Simulation summary

r²SCAN predicts that LiGeBO₄ (I4̄, #82) has a constant-volume heat capacity at 50 K of 9.1 J/(mol K), a constant-volume heat capacity at 100 K of 31.5 J/(mol K), a constant-volume heat capacity at 200 K of 74.9 J/(mol K), a constant-volume heat capacity at 298 K of 105.7 J/(mol K), a constant-volume heat capacity at 600 K of 149.1 J/(mol K) and a constant-volume heat capacity at 1000 K of 164.5 J/(mol K).
PBEsol+DMFT gives MgZrNi₄ (F4̄3m, #216) a Sommerfeld constant of 8.874 mJ/(mol K²).
r2SCAN, harmonic, at constant volume gives ZrPt₄Ga₆ (P6̄m2, #187) a harmonic vibrational heat capacity at 298 K calculated with r2SCAN of 263 J/(mol K).
r²SCAN predicts that V3Co20B6 (Fm-3m) has an E_hull of 66 meV per atom, an E_coh of 5.21 eV per atom, a density of states at the Fermi energy of 0.79 per eV per atom, a bare Sommerfeld coefficient of 53.9 mJ/(mol K²) and a density of 8.30 g/cc.
r²SCAN gives Fe₃Ni (P2/m, #10) an E_hull of 28 meV per atom, an E_coh of 4.70 eV per atom, a density of states at the Fermi energy of 0.59 per eV per atom, a bare Sommerfeld coefficient of 5.56 mJ/(mol K²) and a density of 8.16 g/cc.
PET-OMAD-S (machine-learned potential) predicts that Cs₂SiH₆ (Fm3̄m, #225) (remark: doubtful) has an average linear CTE at 300 K of 40.98 ppm/K, a Grüneisen γ(300 K) of 1.621, a constant-pressure heat capacity at 300 K of 116.28 J/(mol K) and an entropy (298.15 K) of 162.63 J/(mol K).
r²SCAN predicts that BaAg₂MnS₄ (I222, #23) has an E_hull of 70 meV per atom, an E_coh of 3.76 eV per atom, a density of states at the Fermi energy of 0.39 per eV per atom, a bare Sommerfeld coefficient of 7.28 mJ/(mol K²) and a density of 4.86 g/cc.
r²SCAN predicts that BaAuGa₃ (Cmcm, #63) has an E_hull of 0.0 meV per atom, an E_coh of 3.39 eV per atom, a density of states at the Fermi energy of 0.35 per eV per atom, a bare Sommerfeld coefficient of 4.10 mJ/(mol K²), a density of 8.05 g/cc and a formation energy with SOC of -0.604 eV per atom.
r²SCAN gives Hf3Co2Zn (P4/mmm) an E_hull of 15 meV per atom, an E_coh of 5.34 eV per atom, a density of states at the Fermi energy of 0.35 per eV per atom, a bare Sommerfeld coefficient of 4.98 mJ/(mol K²), a density of 12.03 g/cc and a formation energy with SOC of -0.348 eV per atom.
r²SCAN predicts that LaPd₂Ge₂ (I4/mmm, #139) has an E_hull of 0.0 meV per atom, an E_coh of 4.86 eV per atom, a density of states at the Fermi energy of 0.52 per eV per atom, a bare Sommerfeld coefficient of 6.10 mJ/(mol K²) and a density of 8.48 g/cc. Experimentally, it has a Sommerfeld coefficient of 8.25 mJ/(mol K²) (below 5 K, by relaxation calorimetry, on a polycrystal).
r²SCAN gives Rb₂Tl₂PdO₆ (C2/m, #12) a constant-volume heat capacity at 50 K of 65 J/(mol K), a constant-volume heat capacity at 100 K of 119 J/(mol K), a constant-volume heat capacity at 200 K of 195 J/(mol K), a constant-volume heat capacity at 298 K of 230 J/(mol K), a constant-volume heat capacity at 600 K of 262 J/(mol K) and a constant-volume heat capacity at 1000 K of 270 J/(mol K).
PBEsol+DMFT gives MgRh2Si (Fm-3m) a Sommerfeld constant of 2.720 mJ/(mol K²).
r²SCAN gives wurtzite BP an average linear CTE at 300 K of 2.768 ppm/K, a Grüneisen γ(300 K) of 0.686, a constant-pressure heat capacity at 300 K of 29.02 J/(mol K) and an entropy (298.15 K) of 19.278 J/(mol K). As measured, BP (cubic, F-43m) has a standard entropy of 6.4 cal/(mol K) (298 K). As measured, BP (zincblende, F-43m) has a linear thermal expansion coefficient of 3.65 10⁻⁶/K and a heat capacity of 30.25 J/(mol K) (298.15 K).
r²SCAN predicts that Y₅MgPd₆ (Immm, #71) has an E_hull of 39 meV per atom, an E_coh of 4.76 eV per atom, a density of states at the Fermi energy of 0.53 per eV per atom, a bare Sommerfeld coefficient of 15.1 mJ/(mol K²) and a density of 7.42 g/cc.
PBEsol+DMFT predicts that an isolated sheet of CuNb₂Se₆ (C2/m, #12) (1 monolayer) has a Sommerfeld constant of 9.135 mJ/(mol K²).
PBEsol+DMFT gives RuTiAl (I4mm, #107) a Sommerfeld constant of 17.856 mJ/(mol K²).